With r2SCAN+rVV10 shifted to the HSE06 gap, we obtain for Hg3CdS4 in I-42m a calculated blueshift of the absorption onset from the bandgap of 0.01 eV, an energy at which direct absorption first reaches 10 per micrometre of 2.12 eV, a direct contribution to the absorption coefficient at 589 nm of 9.9 per μm and a theoretical maximum power conversion efficiency of a 0.5 μm thick solar cell from direct absorption of 25.9 %.
With r²SCAN, we obtain for Si3C in Imm2 (on the lattice of Ge3C) (remark: without LO-TO splitting) a highest optical phonon frequency at Γ of 607 1/cm.
Calculations on the v_O defect in WOBr4 in I4 with r2SCAN+rVV10 with HSE06 band edges (remark: further charges may be stable) yield a (1+/2+) charge transition level above the VBM of 1.23 eV and a (1+/2+) charge transition level below the CBM of 0.57 eV.
Calculations on MgPd2Sb in Immm with MACE-MPA-0 (machine-learned potential) yield a V/N of 17.3 A^3/atom.
Calculations on PrH2 (111) deposited on YRh2 (111) with r2SCAN+rVV10 yield a work of separation W_sep of 2.07 J/m^2, a shortest distance across the interface of 1.69 angstrom and a Φ(PrH2) − Φ(YRh2) of -0.58 eV.
Calculations on RbCuMnCl5 in C2/c with HSE06 yield a largest unsigned sphere-projected magnetic moment among manganese sites of 4.41 Bohr magnetons and a largest unsigned sphere-projected magnetic moment among copper sites of 0.66 Bohr magnetons.
Calculations on Mo2Ga2C in P6_3/mmc with r²SCAN yield a calculated electronic band gap of 0.00 eV. Measurements on it find a band gap of 0 eV (metallic, no gap).
Calculations on the neutral v_Se defect (site 10 of 10) in Hf2Zr2TiSe10 in P3m1 (supercell of 45 atoms) with r2SCAN+D3(BJ) yield an average nearest-neighbor outward relaxation at the defect site of 0.313 angstrom and a largest displacement of a host atom of 0.338 angstrom.
With r²SCAN, we obtain for Ti4WGa3 in I4/mmm a calculated electronic band gap of 0.00 eV.
With r²SCAN, we obtain for ScCuSn in F-43m a shear elastic modulus of 61 GPa and a Young's modulus of elasticity of 151 GPa.
With r2SCAN with HSE06 band edges, we obtain for the Se_i defect in Ga2GeSe in I-42d (under the most favorable growth conditions for the defect) an E_form at the VBM (q = +2) of 2.65 eV, an E_form at the VBM (q = +1) of 3.11 eV, an E_form at the VBM (q = 0) of 3.04 eV, an E_form at the VBM (q = -1) of 4.61 eV and an E_form at the VBM (q = -2) of 5.57 eV.
With r2SCAN+rVV10, we obtain for C18H28F6O6Zn in P-1 an effective mass of conduction electrons along a direction inclined 13° to the reciprocal lattice vector a* of 16 m_e and an electron effective mass along an axis tilted 12 degrees from [01−1] of 37 m_e.
With r2SCAN with HSE06 band edges, we obtain for Sn vacancy in stannite Cu2CdSnS4 in I-42m a number of unpaired electrons (q = +2) of 0.00, a number of unpaired electrons (q = +1) of 1, a number of unpaired electrons (q = 0) of 0.00, a number of unpaired electrons (q = -1) of 1 and a number of unpaired electrons (q = -2) of 2.
Calculations on Ba2I3Br in C2/m with r2SCAN+rVV10 yield a u_rms(Ba) along a at 298 K of 0.160 angstrom, an rms displacement u_rms of Ba along [010] at T = 298 K of 0.146 angstrom, a Ba c-axis RMS displacement at 298 K of 0.178 angstrom, a u_rms(I) along a at 298 K of 0.169 angstrom, an rms displacement u_rms of I along [010] at T = 298 K of 0.167 angstrom and an I c-axis RMS displacement at 298 K of 0.171 angstrom.
Calculations on CaLaAl2Si2 in P-3m1 with r²SCAN yield a lattice constant a of 4.204 angstrom, a unit-cell parameter c of 8.910 angstrom, a density of 3.520 g/cc and a mean nearest-neighbour distance of 2.708 angstrom.
With r²SCAN, we obtain for Sr2TaNbO6 in Fm-3m a tantalum 5d occupation number per atom of 2.8, a centroid of the occupied Ta 5d PDOS (E_F = 0) of -6.28 eV, a niobium 4d occupation number per atom of 3.1, a centroid of the occupied Nb 4d PDOS (E_F = 0) of -5.33 eV, an oxygen 2p occupation number per atom of 5.0 and a centroid of the occupied O 2p PDOS (E_F = 0) of -6.50 eV.
With r²SCAN, we obtain for K3Li2RuF9 in P-3m1 a fully spin-polarised energy range at the top of the valence band of 0.74 eV and a width of the fully spin-polarized energy window above the CBM of 1.83 eV.
Calculations on MgAu6Zn8 in R-3 with r²SCAN yield an Au 5d partial density of states at the Fermi level per eV per Au atom of 0.049 and a Zn 3d partial density of states at the Fermi level per eV per Zn atom of 0.007.
With HISS, we obtain for CdHOBr in P6_3mc ((0001) in-plane biaxial strain of +3%) a calculated smallest direct gap of 3.539 eV.
With r2SCAN+rVV10, we obtain for Ba2ZnTeS5 in Cmc2_1 an energy above hull (E_hull) of 54 meV per atom, a crystal binding energy relative to isolated atoms of 3.99 eV atom⁻¹, a density of 4.54 g/cc and a spin-orbit-corrected formation energy per atom of -1.315 eV atom⁻¹.
Calculations on the Y_La defect in amorphous O0.6La0.4 (mean value for the sites sampled) with HSE06 (remark: this method failed its lab check; a learned potential made the glass; the carrier often lies away from the defect) yield an acceptor ionization energy (1−/0) of 4.21 eV and a (1−/0) charge transition level below the CBM of 0.54 eV.
With DD-RSH-CAM, we obtain for the P_Se defect in Nb2Se9 in P-1 (Wyck. 2i, x/a = 0.08, y/b = 0.84, z/c = 0.17) an acceptor ionization energy (1−/0) of 1.03 eV and a (1−/0) charge transition level below the CBM of 0.61 eV.
Calculations on the Pd16S7 (110)/GaSb (110) interface with r2SCAN+rVV10 with HSE06 band edges (remark: this method failed a lab check: a barrier's change between two metals on one substrate) yield an E_c − E_F at the interface of 0.47 eV and an E_F − E_v at the interface of 0.15 eV.
With r2SCAN+rVV10, we obtain for Hg2TeO4 in C2/c a conduction-band mass along the layers of 0.43 m_e, a DOS effective mass m_d* of the conduction band of 0.84 m_e, a conduction band effective density of states N_c at 300 K of 1.9e+19 cm^-3, an energy difference between the first and second conduction bands of 1.40 eV, a hole mass of 1.3 m_e and an in-plane hole mass of 2.5 m_e.
With r²SCAN, we obtain for Ni3Ir in Pmmn a second-order elastic constant C11 of 404 GPa, a second-order elastic constant C12 of 156 GPa, a second-order elastic constant C13 of 170 GPa, a second-order elastic constant C22 of 390 GPa, a second-order elastic constant C23 of 191 GPa and a second-order elastic constant C33 of 392 GPa.
Calculations on LaNi3Pt2 in Cmmm with r²SCAN yield an ε_2 at 0.5 eV excluding the intraband (Drude) term of 57, an ε_2 at 0.75 eV excluding the intraband (Drude) term of 46, an ε_2 at 1 eV excluding the intraband (Drude) term of 42, an ε_2 at 1.25 eV excluding the intraband (Drude) term of 37, an ε_2 at 1.5 eV excluding the intraband (Drude) term of 33 and an ε_2 at 2 eV excluding the intraband (Drude) term of 25.
Calculations on the (101) face of BaPdGa in Pnma with r²SCAN yield a specific surface energy of 0.48 J/m^2.
With r²SCAN, we obtain for MgZnIn4Se8 in R3m a V/N of 25.6 A^3/atom.
With r2SCAN+SOC, we obtain for Nb2MnB2 in Immm an orbital moment μ_L of Nb for b-axis magnetisation of -0.005 Bohr magnetons and an orbital moment of Nb for c-axis magnetisation of -0.002 Bohr magnetons.
Calculations on TaNi4Al5 in P4/mmm ((001) in-plane biaxial strain of +0.5%) with rMS-RPBEl yield a V/N of 12.9 A^3/atom.
With r²SCAN, we obtain for CoTiO3 in R3c a magnetization M of 0.00 μB/atom.
With r2SCAN+rVV10, we obtain for Rb2NaNpS4 in P2/m a V/N of 27.2 A^3/atom.